compound, symmetry, system, functional, remark, result, observed
TaMnIrNi, "Pmmm, #47", on the lattice of VMnIrNi, PBEsol+DMFT, -, Sommerfeld coefficient γ 22.176 mJ/(mol K²), -
TiNb5Ga2C2, Amm2, -, PBEsol+DMFT, -, Sommerfeld coefficient γ 12.79 mJ/(mol K²), -
Mg2Co4As3P, "Amm2, #38", -, PBEsol+DMFT, -, Sommerfeld coefficient γ 29.18 mJ/(mol K²), -
Zr2ZnIn3, "Cmmm, #65", -, r2SCAN meta-GGA, -, E_hull 3 meV atom⁻¹; cohesive energy 3.74 eV atom⁻¹; density of states at the Fermi energy 0.41 per eV per atom; unenhanced Sommerfeld coefficient γ 5.82 mJ/(mol K²); ρ 7.87 g cm⁻³, -
Ba2YWO6, "P42/m, #84", -, r²SCAN+U, -, phonon contribution to the entropy (T = 50 K) 26 J/(mol K); phonon contribution to the entropy (T = 100 K) 83 J/(mol K); phonon contribution to the entropy (T = 200 K) 185 J/(mol K); phonon contribution to the entropy (T = 298 K) 262 J/(mol K); phonon contribution to the entropy (T = 600 K) 419 J/(mol K); phonon contribution to the entropy (T = 1000 K) 542 J/(mol K), -
Y2CuIn3, "P3m1, #156", -, r2SCAN meta-GGA, -, E_hull 7 meV atom⁻¹; cohesive energy 3.76 eV atom⁻¹; density of states at the Fermi energy 0.15 per eV per atom; unenhanced Sommerfeld coefficient γ 2.10 mJ/(mol K²); ρ 6.82 g cm⁻³, -
CaO2, Pna21, -, r2SCAN meta-GGA, -, phonon contribution to the entropy (T = 50 K) 1.8 J/(mol K); phonon contribution to the entropy (T = 100 K) 11.4 J/(mol K); phonon contribution to the entropy (T = 200 K) 37.2 J/(mol K); phonon contribution to the entropy (T = 298 K) 59.4 J/(mol K); phonon contribution to the entropy (T = 600 K) 105.0 J/(mol K); phonon contribution to the entropy (T = 1000 K) 141.6 J/(mol K), -
Ag4NiF7, "P-1, #2", -, r²SCAN+U, -, E_hull 39 meV atom⁻¹; density of states at the Fermi energy 0.45 per eV per atom; unenhanced Sommerfeld coefficient γ 12.7 mJ/(mol K²); ρ 6.43 g cm⁻³, -
Ni4InSb, "C2/m, #12", -, PBEsol+DMFT, -, Sommerfeld coefficient γ 12.024 mJ/(mol K²), -
tetragonal ZrOS, P4/nmm, -, r2SCAN meta-GGA, -, entropy (298.15 K) 58.95 J/(mol K), -
OsRuN4, "P2/m, #10", 1 + 1 superlattice, PBEsol+DMFT, -, Sommerfeld coefficient γ 7.038 mJ/(mol K²), -
V12MnGa3, "Pmmm, #47", -, r2SCAN meta-GGA, -, E_hull 32 meV atom⁻¹; cohesive energy 4.44 eV atom⁻¹; density of states at the Fermi energy 0.88 per eV per atom; unenhanced Sommerfeld coefficient γ 33.3 mJ/(mol K²); ρ 6.83 g cm⁻³, -
Hf2Mo2C3, "C2/m, #12", -, PBEsol+DMFT, -, Sommerfeld coefficient γ 7.434 mJ/(mol K²), -
PdNi3, P4/mmm, "(110) surface, 5.5 Å film", PBEsol+DMFT, -, Sommerfeld coefficient γ 176.60 mJ/(mol K²), -
ScFeNiAl, "F-43m, #216", -, r2SCAN meta-GGA, -, E_hull 148 meV atom⁻¹; cohesive energy 4.57 eV atom⁻¹; density of states at the Fermi energy 0.54 per eV per atom; unenhanced Sommerfeld coefficient γ 5.08 mJ/(mol K²); ρ 5.52 g cm⁻³, -
Mg2Si2As3P, "C2, #5", -, r2SCAN meta-GGA, -, phonon contribution to the entropy (T = 50 K) 19.2 J/(mol K); phonon contribution to the entropy (T = 100 K) 63.2 J/(mol K); phonon contribution to the entropy (T = 200 K) 148.0 J/(mol K); phonon contribution to the entropy (T = 298 K) 212.8 J/(mol K); phonon contribution to the entropy (T = 600 K) 342.4 J/(mol K); phonon contribution to the entropy (T = 1000 K) 442.4 J/(mol K), -
Hg2CdS3, "Cc, #9", -, "r²SCAN+rVV10, harmonic", -, "first phonon band gap edge ratio from r2SCAN (upper/lower, 1 when there is no gap) 1.57; zero-point energy EZP from r2SCAN phonons 29.1 meV atom⁻¹; vib. entropy (298 K, r2SCAN) 254.4 J/(mol K)", -
Ti5Fe, "Cmmm, #65", -, PBEsol+DMFT, -, Sommerfeld coefficient γ 24.474 mJ/(mol K²), -
chalcopyrite BeSiN2, -, -, r2SCAN meta-GGA, -, isochoric heat capacity CV at T = 50 K 0.8 J/(mol K); isochoric heat capacity CV at T = 100 K 6.0 J/(mol K); isochoric heat capacity CV at T = 200 K 28.0 J/(mol K); isochoric heat capacity CV at T = 298 K 49.6 J/(mol K); isochoric heat capacity CV at T = 600 K 81.6 J/(mol K); isochoric heat capacity CV at T = 1000 K 92.4 J/(mol K), -
V2RhGa, "I4/mmm, #139", -, r2SCAN meta-GGA, -, E_hull 8 meV atom⁻¹; cohesive energy 4.87 eV atom⁻¹; density of states at the Fermi energy 0.38 per eV per atom; unenhanced Sommerfeld coefficient γ 3.56 mJ/(mol K²); ρ 8.48 g cm⁻³, -
amorphous La0.27Te0.73Ox, -, -, r²SCAN+rVV10, a learned potential made the glass, S_vib(300 K) 3.05 k_B per atom; E_ZPE 58.7 meV atom⁻¹, -
MgPd14Bi, P4/mmm, -, r2SCAN meta-GGA, -, E_hull 21 meV atom⁻¹; cohesive energy 4.02 eV atom⁻¹; density of states at the Fermi energy 1.10 per eV per atom; unenhanced Sommerfeld coefficient γ 41.4 mJ/(mol K²); ρ 11.53 g cm⁻³; formation enthalpy with spin-orbit coupling -0.171 eV atom⁻¹, -
Nb3Al3N, "Fd-3m, #227", -, r2SCAN meta-GGA, -, E_hull 42 meV atom⁻¹; cohesive energy 5.70 eV atom⁻¹; density of states at the Fermi energy 0.45 per eV per atom; unenhanced Sommerfeld coefficient γ 7.35 mJ/(mol K²); ρ 6.19 g cm⁻³, -
Ni3W, "Pm-3m, #221", -, PBEsol+DMFT, -, Sommerfeld coefficient γ 29.304 mJ/(mol K²), -
211 MAX phase Cr2AlC, -, -, r2SCAN meta-GGA, -, E_hull 0.0 meV atom⁻¹; cohesive energy 4.68 eV atom⁻¹; density of states at the Fermi energy 0.43 per eV per atom; unenhanced Sommerfeld coefficient γ 4.12 mJ/(mol K²); ρ 5.27 g cm⁻³, "Sommerfeld coefficient = 17.16 mJ/(mol K²) (on a polycrystal), density = 5.24 g/cm³ (theoretical (X-ray) density)"
MnGeTeO6, "P-31c, #163", -, "PET-OMat, harmonic, on a structure that the potential relaxed and DFT didn't", -, "first phononic band gap edge ratio from a machine-learned interatomic potential (upper/lower, 1 when there is no gap) 1.07; MLIP zero-point energy E_ZPE 70.6 meV atom⁻¹; vibrational entropy at 298 K from a machine-learning potential 160.2 J/(mol K)", -
MgAl2TeS6, "C2/c, #15", -, r2SCAN meta-GGA, -, phonon contribution to the entropy (T = 50 K) 25 J/(mol K); phonon contribution to the entropy (T = 100 K) 81 J/(mol K); phonon contribution to the entropy (T = 200 K) 189 J/(mol K); phonon contribution to the entropy (T = 298 K) 271 J/(mol K); phonon contribution to the entropy (T = 600 K) 433 J/(mol K); phonon contribution to the entropy (T = 1000 K) 557 J/(mol K), -
ZrTiAs2O, "C2/m, #12", -, PBEsol+DMFT, -, Sommerfeld coefficient γ 3.025 mJ/(mol K²), -
InGaS3, "Cmc21, #36", -, "r²SCAN+rVV10, quasi-harmonic to first order, at constant pressure, with the electrons' part, if any", -, r2SCAN-calculated heat capacity Cp at room temperature 113.0 J/(mol K), -
Zn2SiO4, "R-3, #148", -, first-order quasi-harmonic phonons in HSE06 (with r²SCAN's k-mesh correction), -, "HSE06 direction-averaged linear CTE at room temperature 1.3 ppm/K; mean αL (HSE06, 300–1000 K) 2.7 ppm/K; HSE06 Grüneisen parameter γ at room temperature 0.22; (∂P/∂T)_V at room temperature (HSE06) 0.51 MPa/K; KR (300 K, HSE06) 132.2 GPa; heat capacity at constant pressure at 300 K by HSE06 123.2 J/(mol K)", "linear thermal expansion coefficient = 3.2 10⁻⁶/K (ceramic, 293 to 1273 K), Grüneisen parameter = 0.52 (willemite, high-temperature limit, thermal expansion), heat capacity = 123.3 J/(mol K) (willemite, 298 K)"
Hf4PtPd, P4/mmm, -, PBEsol+DMFT, -, Sommerfeld coefficient γ 7.962 mJ/(mol K²), -
V3C4, Immm, on the lattice of V3B4, PBEsol+DMFT, -, Sommerfeld coefficient γ 10.675 mJ/(mol K²), -